Computed values

LDA (VWN) gives S2Se2SnW (P-3m1) a calculated band gap of 0.0 eV.
r²SCAN gives Ba3Nb2O9Sc (P-3m1) a calculated band gap of 0.0 eV.
r2SCAN+rVV10 gives Ca4InN (Cmcm) a calculated band gap of 0.0 eV.
HSE06 gives Si4TaTi (P2/c) (ε_biax = -0.75% in the (100) plane) a calculated band gap of 0.0 eV.
evGW0@r2SCAN gives Ga2BP3 (P3m1) a calculated band gap of 1.7 eV.
HSE06 predicts that H3La2P (P-3m1) has a calculated band gap of 1.5 eV.
HSE06 predicts that K2NiF4-type barium orthostannate has a calculated band gap of 4.4 eV.
optB86b-vdW gives PdAu4Sn (C2/m) (+0.75% biaxial strain in the (010) plane) a calculated band gap of 0.0 eV.
r²SCAN gives CaCuMg6O8 (P4/mmm) a calculated band gap of 0.0 eV.
HSE06 predicts that double perovskite IrLa2LiO6 has a calculated band gap of 1.6 eV.
r²SCAN gives ScAuSi (P-62m) a calculated band gap of 0.0 eV.
HSE06 gives Th2Os2Si2C (C2/m) a calculated band gap of 0.0 eV.
r2SCAN+D4 predicts that Ca2S3SeZn2 (Pm) has a calculated band gap of 2.0 eV.
HSE06 gives Ba2RhOF6 (Cc) a calculated band gap of 1.8 eV.
HSE06 gives K3MoF8 (C2/c) a calculated band gap of 3.7 eV.
HSE06 predicts that InMnSe3Y (P21/m) has a calculated band gap of 1.7 eV.
GW (G0W0 from HSE06) predicts that Be2MgS4Zn (P-42m) (ε_biax = -1% in the (001) plane) has a calculated band gap of 4.9 eV.
HSE06 gives Ag3HoS6Y2 (C2/m) (remark: 4f levels left out) a calculated band gap of 3.0 eV.
HSE06 predicts that CeNaSn (P63/mmc) has a calculated band gap of 0.0 eV.
Experimentally, NaBiS2 (alloy, Fm-3m) has a band gap of 1.4 eV (nanostructure, optical absorption). r²SCAN gives sodium bismuth sulfide (Fd-3m) a calculated band gap of 2.1 eV.
PBEsol predicts that Cr3V2 (I4/mmm) (ε_biax = +1% in the (110) plane) has a calculated band gap of 0.0 eV.
HSE06 predicts that CeGa2I6In (R3) has a calculated band gap of 2.7 eV.
HSE06 gives F6LiNaPb (P-31c) a calculated band gap of 5.6 eV.
Experiment gives Ba5(BO3)3F (Pnma) an optical gap of 5.42 eV (orthorhombic, Sr5(BO3)3F type, single crystal, 80 K, optical absorption). HSE06 predicts that Ba5(BO3)3F (Pnma) has a calculated band gap of 5.6 eV.